Compound	Symmetry	System	Theory	Remark	Highest zone-center phonon [cm-1]	lab value
TiCuAl2	P4/mmm	-	EAM (force field)	doubtful: it relaxed to a cell whose proportions differ from the given one's by over 8%; without LO-TO splitting	301	-
Ta3AlC	Pm-3m	-	rev-vdW-DF2	without LO-TO splitting	699	-
RuRh	R-3m	-	MACE-MPA-0 (machine-learned potential)	without LO-TO splitting	182	-
K2PdBr4	P4/mmm	-	GGA-PBEsol	without LO-TO splitting	258	highest zone-centre phonon 254 cm⁻¹ (powder, far-infrared spectrum)
Heusler HfNi2Ga	-	-	GGA-PBEsol	without LO-TO splitting	197	-
3R-CuAlO2	-	biaxially strained by -0.5% in the (0001) plane	GGA-PBEsol	without LO-TO splitting	759	unstrained CuAlO2 (delafossite, R-3m): highest zone-centre phonon 767 cm⁻¹ (powder, Raman spectroscopy)
NaLaO2	R-3m	-	GGA-PBEsol	without LO-TO splitting	416	-
AlB2-type YB2	P6/mmm	[11-20] axis strained uniaxially by -1%	MACE-MPA-0 (machine-learned potential)	without LO-TO splitting	626	-
hexagonal La2O2S	-	under 16 GPa	GGA-PBEsol	without LO-TO splitting	442	-
half-Heusler ScPdSb	F-43m	-	GGA-PBEsol	without LO-TO splitting	219	-
WGeC2	P-4m2	-	MACE-MPA-0 (machine-learned potential)	without LO-TO splitting	578	-
SrGe2	P-3m1	-	PET-OMAD-S (machine-learned potential)	without LO-TO splitting	222	-
GaAl2SbAs2	I-4m2	-	GGA-PBEsol	without LO-TO splitting	365	-
ZnSiN2	R-3m	-	GGA-PBEsol	without LO-TO splitting	725	-
shandite-type Ni3Pb2Se2	R-3m	-	GGA-PBEsol	without LO-TO splitting	314	-
BeP2O6	I-42m	-	r2SCAN+rVV10	without LO-TO splitting	1329	-
W(BO3)2	P-3	-	r2SCAN+rVV10	without LO-TO splitting	1216	-
TiSiO4	Cmmm	biaxially strained by +3% in the (001) plane	rigid-ion Morse (force field)	without LO-TO splitting	911	-
zincblende CdSe	F-43m	-	GGA-PBE	without LO-TO splitting	155	zone-centre TO phonon 169 cm⁻¹ (zincblende, 300 K)
W2Nb	I4/mmm	-	GGA-PBEsol	without LO-TO splitting	251	-
hcp Mg	P63/mmc	+4.5% biaxial strain in the (10-10) plane	EAM (force field)	without LO-TO splitting	209	unstrained Mg (hcp, P63/mmc): highest zone-centre phonon 7.23 THz (290 K, Γ3+ mode, from force-constant fit to measured phonon data)
CaAl2Se4	I-4	-	GGA-PBEsol	without LO-TO splitting	384	-
Ta2NbRu3	P4/mmm	-	GGA-PBEsol	without LO-TO splitting	202	-
B2 PdCu	Pm-3m	+2% uniaxial strain along [110], other dimensions held	MACE-MPA-0 (machine-learned potential)	without LO-TO splitting	198	-
VWC	I-4m2	-	GGA-PBEsol	without LO-TO splitting	847	-
CsRb2LuF6	Fm-3m	-	r2SCAN meta-GGA	without LO-TO splitting	515	-
K2HgTe2	Ibam	-	r2SCAN+rVV10	without LO-TO splitting	141	-
In2GaN3	P-3m1	+3% (0001) biaxial strain, out-of-plane dimension fixed	GGA-PBEsol	without LO-TO splitting	505	-
hcp Hf	P63/mmc	under 6 GPa	GGA-PBE	without LO-TO splitting	117	-
GaBP2	R3m	-	PBE+D3(BJ)	without LO-TO splitting	728	-
In2GaSb2As	Imm2	-	MACE-MPA-0 (machine-learned potential)	without LO-TO splitting	204	-
Al5PAs4	Cm	-	GFN1-xTB (tight binding)	without LO-TO splitting	406	-